First-principles data

Within r2SCAN+rVV10, Rb2YCl5 (space group Pnma) is found to have a volume of 28.2 Å^3/atom.
monoclinic C6Hf5Sc (space group No. 12) was studied in r2SCAN, where its volume equals 12.5 Å^3/atom.
orthorhombic AlV4W3 (space group No. 47) was studied in r2SCAN, where its volume equals 14.4 Å^3/atom.
monoclinic Ga7Mg3Pd4 (space group No. 12) was studied in r2SCAN, where its volume equals 17.1 Å^3/atom.
triclinic GdGe38NaS32Se8 (space group No. 1) was studied in r2SCAN, where its volume equals 23.6 Å^3/atom.
HfZrAg8 (space group C2/m) (+2.4% uniaxial strain along [100]) was studied in PBEsol, where its volume equals 17.6 Å^3/atom.
Within r2SCAN, tetragonal CuSi2V5 (space group No. 115) is found to have a volume of 12.7 Å^3/atom.
Within r2SCAN+rVV10, BaNiPdP4 (space group I-4m2) is found to have a volume of 18.5 Å^3/atom.
Within PET-OMAD-S (machine-learned potential), monoclinic Ge3MoSiTi (space group No. 5) is found to have a volume of 14.7 Å^3/atom.
Within GAM, rhombohedral CuSc2V3 (space group No. 166) is found to have a volume of 16.7 Å^3/atom.
tetragonal GeNbRh5 (space group No. 123) was studied in r2SCAN, where its volume equals 14.9 Å^3/atom.
Within PET-OMat-S+D3(BJ) (machine-learned potential), C6H8Cl6Cu2N4 (space group P-1) (-1.6% biaxial strain in the (001) plane) (remark: not the ground state) is found to have a volume of 12.4 Å^3/atom. Experimentally, unstrained C6H8Cl6Cu2N4 (P-1) has a volume of 13.16 Å³/atom (293 K, diffraction).
tetragonal FIn (space group No. 139) was studied in r2SCAN+rVV10, where its volume equals 22.7 Å^3/atom.
rhombohedral AlB2Ga2N5 (space group No. 160) (at 6 GPa) was studied in LAK, where its volume equals 9.0 Å^3/atom.
δ-MoN (space group No. 186) was studied in vdW-DF3-opt2, where its volume equals 10.0 Å^3/atom. Experimentally, it has a volume of 10.01 Å³/atom (diffraction).
tetragonal Co4CuRhTi2 (space group No. 123) (2 + 2 superlattice) was studied in PBEsol, where its volume equals 11.6 Å^3/atom.
NiVTe4 (space group P2/m) was studied in r2SCAN+rVV10, where its volume equals 24.7 Å^3/atom.
orthorhombic Ni2Pd7 (space group No. 69) was studied in EAM (force field), where its volume equals 14.1 Å^3/atom.
Within r2SCAN+rVV10, Sr2ThHfP4 (space group P2/m) is found to have a volume of 25.0 Å^3/atom.
Within PET-OMat-S (machine-learned potential), monoclinic KO8S2V (space group No. 12) is found to have a volume of 14.7 Å^3/atom.
Within PBEsol, tetragonal HfPd2Ti2Zr (space group No. 139) (I4/mmm order with 100% unlike pairs) is found to have a volume of 17.3 Å^3/atom.
Within HSE06, rhombohedral Cd3PbTe4 (space group No. 160) is found to have a volume of 38.1 Å^3/atom.
VPdN2 (space group I-42d) was studied in r2SCAN, where its volume equals 11.9 Å^3/atom.
Within rev-vdW-DF2, GdFeO3 (space group Pnma) is found to have a volume of 11.5 Å^3/atom. In the lab, it shows a volume of 11.50 Å³/atom (diffraction).
Within PET-MAD-S 1.6 (machine-learned potential), tetragonal AgNa2O4P (space group No. 121) is found to have a volume of 13.6 Å^3/atom.
Within r2SCAN, tetragonal Sb9ZnZr5 (space group No. 85) is found to have a volume of 23.5 Å^3/atom.
ScIr2SiB (space group I4mm) was studied in r2SCAN, where its volume equals 13.8 Å^3/atom.
orthorhombic C3Fe7 (space group No. 62) was studied in PBE+D3, where its volume equals 8.8 Å^3/atom. Experimentally, it has a volume of 9.31 Å³/atom (diffraction).
tetragonal BiLa2SbTe2 (space group No. 115) was studied in r2SCAN+rVV10, where its volume equals 31.9 Å^3/atom.
monoclinic BrF3HSiY (space group No. 10) was studied in r2SCAN, where its volume equals 20.0 Å^3/atom.
tetragonal Ag2MgSe4Sn (space group No. 121) (-0.75% biaxial strain in the (110) plane) was studied in vdW-DF2, where its volume equals 30.3 Å^3/atom.
monoclinic CoCu5Ni4 (space group No. 12) was studied in EAM (force field), where its volume equals 11.4 Å^3/atom.